DFT results

Crystal, Space group, Case, Functional, Remark, Result, experiment
W₂GeSi₃, "P4mm, no. 99", -, PBEsol, -, density of states N(E) averaged over approximately E_F ± 0.2 eV 0.119 states/eV per atom; isotropic shear modulus μ (Hill approximation) 184.9 GPa; VRH Young's modulus 433.7 GPa; C11 417.2 GPa; C12 126.5 GPa; C13 100.2 GPa, -
WMoSi₄ (010) surface, "Cmmm, no. 65", film 11.7 angstroms in thickness, PBEsol, -, density of states N(E) averaged over approximately E_F ± 0.2 eV 0.439 states/eV per atom, -
CaF2-type PtGa₂, -, (110)-plane biaxial strain: -2%, PBE, -, density of states N(E) averaged over approximately E_F ± 0.2 eV 0.371 states/eV per atom; average electron speed at the Fermi level 10.64 10⁵ m/s; average in-plane stress (tensile positive) -2.734 GPa, -
Sc₂V (112̄0) surface, "P6̄m2, no. 187", film 9.4 angstroms in thickness, PBE, -, density of states N(E) averaged over approximately E_F ± 0.2 eV 1.081 states/eV per atom; DOS spin polarization near E_F -33.12 %; largest local spin magnetic moment μ_spin 2.768 μ_B, -
B1 ScSe, -, +1.5% axial strain along [110] at fixed cross-section, PBE, -, density of states N(E) averaged over approximately E_F ± 0.2 eV 0.656 states/eV per atom; average electron speed at the Fermi level 6.116 10⁵ m/s; Drude plasma energy ħω_p averaged over directions 5.731 eV; directionally averaged resistivity–mean free path product 9.830 10⁻¹⁶ Ω m²; elastic strain energy 1.788 meV per atom; uniaxial stress (tension positive) 1.916 GPa, -
Ni₂AgSi, "Fm3̄m, no. 225", -, PBE, -, density of states N(E) averaged over approximately E_F ± 0.2 eV 0.534 states/eV per atom; average electron speed at the Fermi level 6.141 10⁵ m/s, -
rock-salt TiC, -, -, r²SCAN, -, density of states N(E) averaged over approximately E_F ± 0.2 eV 0.130 states/eV per atom; Drude plasma energy ħω_p averaged over directions 3.824 eV; directionally averaged resistivity–mean free path product 23.36 10⁻¹⁶ Ω m², -
Mo₃Ru₂Al, "P4/mmm, no. 123", -, PBE, -, density of states N(E) averaged over approximately E_F ± 0.2 eV 0.744 states/eV per atom, -
Au, -, "(111) film, about 12 Å thick, with Pt for the outermost Au", PBEsol, doubtful, density of states N(E) averaged over approximately E_F ± 0.2 eV 0.559 states/eV per atom, -
Hf4ZrN5, R-3m, -1% biaxial strain in the (0001) plane, PBEsol, -, density of states N(E) averaged over approximately E_F ± 0.2 eV 0.312 states/eV per atom; elastic strain energy 3.551 meV per atom; average in-plane stress (tensile positive) -4.942 GPa, -
LiMgPtSn, "F4̄3m, no. 216", -, LDA (VWN), -, density of states N(E) averaged over approximately E_F ± 0.2 eV 0.272 states/eV per atom; average electron speed at the Fermi level 9.675 10⁵ m/s, -
Sn, "P6₃/mmc, no. 194", -, LDA, -, density of states N(E) averaged over approximately E_F ± 0.2 eV 0.047 states/eV per atom, -
rock-salt TiN, "Fm3̄m, no. 225", -, PBEsol, -, density of states N(E) averaged over approximately E_F ± 0.2 eV 0.404 states/eV per atom; average electron speed at the Fermi level 7.320 10⁵ m/s; isotropic shear modulus μ (Hill approximation) 201.0 GPa; VRH Young's modulus 493.1 GPa; C11 641.8 GPa; C12 130.5 GPa, "shear modulus 192 GPa (cubic), Young's modulus 343 GPa, C11 631 GPa (cubic), C12 165 GPa (cubic)"
RuMo, "R3̄m, no. 166", keeping the RuNi lattice, PBEsol, -, density of states N(E) averaged over approximately E_F ± 0.2 eV 0.851 states/eV per atom; average electron speed at the Fermi level 6.926 10⁵ m/s; Drude plasma energy ħω_p averaged over directions 10.73 eV; in-plane Drude plasma frequency 11.38 eV; Drude plasma energy ħω_p along the c axis 9.307 eV; directionally averaged resistivity–mean free path product 3.739 10⁻¹⁶ Ω m², -
alpha-Ti, "P6₃/mmc, no. 194", "(0001) biaxial strain, ε_∥ = +1.6%, ε_⊥ = 0", AM05, -, density of states N(E) averaged over approximately E_F ± 0.2 eV 1.111 states/eV per atom; average electron speed at the Fermi level 2.671 10⁵ m/s; Drude plasma energy ħω_p averaged over directions 3.873 eV; in-plane Drude plasma frequency 3.888 eV; Drude plasma energy ħω_p along the c axis 3.842 eV; directionally averaged resistivity–mean free path product 11.49 10⁻¹⁶ Ω m², unstrained Ti (P63/mmc): plasma energy 2.52 eV (Drude fit by eye to infrared optical constants)
NbMoSiC, "P6̄m2, no. 187", keeping the NbMoAlC lattice, PBE, -, density of states N(E) averaged over approximately E_F ± 0.2 eV 0.754 states/eV per atom, -